Ag3CuS2 in P1 by r2SCAN (remark: has imaginary modes; without LO-TO splitting) -> highest optical phonon frequency at Γ 400 1/cm
La2SbTe in Fd-3m by PET-MAD-S 1.6 (machine-learned potential) (remark: without LO-TO splitting) -> highest optical phonon frequency at Γ 137 1/cm
Ti3S in R-3c by rev-vdW-DF2 (remark: without LO-TO splitting) -> highest optical phonon frequency at Γ 491 1/cm
ScInBiO2 in I4mm, (001) plane strained biaxially by -1.2% by MACE-MPA-0 (machine-learned potential) (remark: without LO-TO splitting) -> highest optical phonon frequency at Γ 552 1/cm
gold(III) oxide (Au2O3) in Fdd2 by r2SCAN (remark: without LO-TO splitting) -> highest optical phonon frequency at Γ 618 1/cm
scandium monotelluride (ScTe) in P6_3/mmc, under 1.5 GPa pressure by PET-OMat-S (machine-learned potential) (remark: without LO-TO splitting) -> highest optical phonon frequency at Γ 222 1/cm
potassium hydrosulfide (KHS) in I4/m by r2SCAN (remark: without LO-TO splitting) -> highest optical phonon frequency at Γ 2472 1/cm
Cs2HgSnTe4 in I-42m by LDA (remark: without LO-TO splitting) -> highest optical phonon frequency at Γ 187 1/cm
RbAgGe2 in P4/mmm by AM05 (remark: without LO-TO splitting) -> highest optical phonon frequency at Γ 407 1/cm
AgGa3As2Te2 in P-4m2, using the AgAl3As2Te2 cell parameters by r2SCAN (remark: without LO-TO splitting) -> highest optical phonon frequency at Γ 258 1/cm
Ca3AsBrCl2 in P4/mmm, using the Ca3SbBrCl2 cell parameters by GAM (remark: without LO-TO splitting) -> highest optical phonon frequency at Γ 174 1/cm
carbon disulfide (CS2) in P4_2/mnm, under 3 GPa pressure by r2SCAN+D3(BJ) (remark: without LO-TO splitting) -> highest optical phonon frequency at Γ 1544 1/cm [measured: CS2 (Cmce) at ambient pressure: highest zone-centre phonon = 1530 cm⁻¹ (ATR infrared)]
PtPd3Fe4 in I4/mmm by PET-OMat-S (machine-learned potential) (remark: without LO-TO splitting) -> highest optical phonon frequency at Γ 281 1/cm
In2GaPSb2 in P3m1, using the In2GaAsSb2 cell parameters by r2SCAN (remark: without LO-TO splitting) -> highest optical phonon frequency at Γ 302 1/cm
Sn3P4 in P-43m by PBEsol (remark: without LO-TO splitting) -> highest optical phonon frequency at Γ 308 1/cm
HgZnS2 in Pna21 by r2SCAN (remark: without LO-TO splitting) -> highest optical phonon frequency at Γ 323 1/cm
Sr2Cu in Pnnm, on the lattice of Sr2Au by vdW-DF-C09 (remark: without LO-TO splitting) -> highest optical phonon frequency at Γ 147 1/cm
W2P3 in P-6m2 by vdW-DF (remark: without LO-TO splitting) -> highest optical phonon frequency at Γ 513 1/cm
KAuSe in Cmcm by r2SCAN+rVV10 (remark: without LO-TO splitting) -> highest optical phonon frequency at Γ 235 1/cm
Sr2ZrGeO6 in Fm-3m by r2SCAN (remark: has imaginary modes; without LO-TO splitting) -> highest optical phonon frequency at Γ 840 1/cm
C2H5CdN3O5S in P-1 by r2SCAN+rVV10 (remark: without LO-TO splitting) -> highest optical phonon frequency at Γ 3489 1/cm
WGa2 in Cmcm, using the WAl2 cell parameters by PBEsol (remark: without LO-TO splitting) -> highest optical phonon frequency at Γ 265 1/cm
NbIr in P4/mmm, (110) plane strained biaxially by +0.8% by r2SCAN (remark: without LO-TO splitting) -> highest optical phonon frequency at Γ 201 1/cm
Mg3CdPbSeTe4 in Cm by PBEsol (remark: without LO-TO splitting) -> highest optical phonon frequency at Γ 266 1/cm